DFT results

At the r²SCAN+D3(BJ)-ATM level, K2Tl3 [I4/mmm, No. 139] shows a volume of 37.6 Å^3/atom.

At the PET-OMat-S (machine-learned potential) level, WPt2S4Te2 [C2/m, No. 12] shows a volume of 24.1 Å^3/atom.

According to mBEEF, Sc3GeC [Pm-3m] has a volume of 17.7 Å^3/atom.

According to r2SCAN, AgZn2WO6 [P21/c] has a volume of 11.3 Å^3/atom.

According to PBEsol, PbSn4SeTe4 [I4/mmm, No. 139] has a volume of 30.5 Å^3/atom.

At the PET-OMAD-S (machine-learned potential) level, CsAuZnTe2 [Cmme, No. 67] shows a volume of 33.4 Å^3/atom.

At the r2SCAN level, MgNbFeCo [P4/mmm, No. 123] (2 + 2 superlattice) shows a volume of 13.4 Å^3/atom.

Experimentally, TiS2 (C2/m) at ambient pressure has a volume of 39.12 Å³/atom (diffraction). At the rev-vdW-DF2 level, titanium(IV) sulfide [R-3m, No. 166] (at 4 GPa) shows a volume of 18.7 Å^3/atom.

According to PET-OMat-S (machine-learned potential), Ta5W3 [Im-3m] has a volume of 17.4 Å^3/atom.

At the r2SCAN level, RuPtZnAl [F-43m, No. 216] shows a volume of 13.6 Å^3/atom.

According to optPBE-vdW, CaRu2SiGe [I4mm, No. 107] has a volume of 17.8 Å^3/atom.

At the PBEsol level, NdNiSiN [P4/nmm] shows a volume of 14.3 Å^3/atom.